PET-OMat-S (machine-learned potential) gives SrCdGe2As4 in No. 1 a ΔH_f of -0.26 eV atom⁻¹.

hybrid DFT (HSE06) predicts that SnFe3Ge2 in No. 191 has a ΔH_f of 0.03 eV atom⁻¹.

DFT (r2SCAN) predicts that CrU2N3 in No. 71 has a ΔH_f of -1.36 eV atom⁻¹.

r2SCAN+D3 gives rock-salt CoO in No. 225 (remark: D3 may have made this false) a ΔH_f of -1.10 eV atom⁻¹. When it is measured, the formation enthalpy is -237.9 kJ/mol.

DFT (PBEsol) predicts that Y3C2 in No. 164 has a ΔH_f of -0.33 eV atom⁻¹.

DFT (r2SCAN) gives In2GaAlSbP3 in Pm a ΔH_f of -0.40 eV atom⁻¹.

DFT (r2SCAN) gives Zn2Ga6Sn in No. 123 a ΔH_f of 0.14 eV atom⁻¹.

DFT (r2SCAN) gives Ag3VO4 in No. 121 a ΔH_f of -1.23 eV atom⁻¹.

r2SCAN+U predicts that Mn2FeGaO6 in No. 1 has a ΔH_f of -1.94 eV atom⁻¹.

DFT (r2SCAN) gives Hf4Nb2In3C3 in No. 15 a ΔH_f of -0.73 eV atom⁻¹.

hybrid DFT (HSE06) predicts that CdTe has a ΔH_f of -0.59 eV atom⁻¹. As measured, CdTe (F-43m) has a formation enthalpy of -24 kcal/mol (300 K).

r2SCAN+rVV10 gives C21H13ClO in P-1 a ΔH_f of -0.02 eV atom⁻¹.

DFT-LDA gives Hf3Pt2S7Se3 in No. 156 (remark: doubtful: it includes the strain energy of another functional's geometry) a ΔH_f of -1.13 eV atom⁻¹.

DFT (r2SCAN) predicts that YK2BiSeS3 in No. 6 has a ΔH_f of -1.55 eV atom⁻¹.

PBEsol+D3(BJ) gives ordered Mg0.25Zn0.25Cd0.5Te in No. 8 a ΔH_f of -0.40 eV atom⁻¹.

DFT (r2SCAN) gives La2AgIn in No. 25 a ΔH_f of -0.44 eV atom⁻¹.

r2SCAN+rVV10 predicts that TiNbSb in No. 129 (remark: doubtful: it includes the strain energy of another functional's geometry) has a ΔH_f of -0.38 eV atom⁻¹.

DFT (r2SCAN) gives Mg8Pt2Cu in No. 71 a ΔH_f of -0.42 eV atom⁻¹.

hybrid DFT (HSE06) predicts that SrYAl4 in No. 119 has a ΔH_f of -0.32 eV atom⁻¹.

DFT (r2SCAN) gives Pd4TeS in P-3m1 (2 + 2 superlattice) a ΔH_f of -0.18 eV atom⁻¹.

DFT (r2SCAN) gives Ca6MgIn3 in No. 11 a ΔH_f of -0.38 eV atom⁻¹.

DFT-LDA gives Sn5Se7 in No. 12 (remark: doubtful: it includes the strain energy of another functional's geometry) a ΔH_f of -0.39 eV atom⁻¹.

MS-PBEl predicts that Cu2HPSe4 in No. 1 (remark: doubtful: it includes the strain energy of another functional's geometry) has a ΔH_f of -0.02 eV atom⁻¹.

DFT (r2SCAN) gives Al5Ge in Cmmm a ΔH_f of 0.10 eV atom⁻¹.

DFT (r2SCAN) gives ordered Zn2SbI0.5Br0.5 in No. 82 a ΔH_f of -0.37 eV atom⁻¹.

DFT (r2SCAN) predicts that scheelite-type RbIO4 has a ΔH_f of -0.75 eV atom⁻¹.

hybrid DFT (HSE06) gives In3Al2NAs4 in No. 160 (remark: doubtful: it includes the strain energy of another functional's geometry) a ΔH_f of -0.31 eV atom⁻¹.

r2SCAN+rVV10 gives Cm2Cl3 in No. 12 a ΔH_f of -2.06 eV atom⁻¹.

DFT (r2SCAN) predicts that TaNbCAs in No. 187 has a ΔH_f of -0.71 eV atom⁻¹.

DFT (r2SCAN) predicts that TbAl4 in No. 74 has a ΔH_f of -0.38 eV atom⁻¹.

DFT (r2SCAN) gives MgVRh2 in No. 123 a ΔH_f of -0.51 eV atom⁻¹.

HSE06+D3(BJ) predicts that BiSbS2Br2 in No. 2 has a ΔH_f of -0.69 eV atom⁻¹.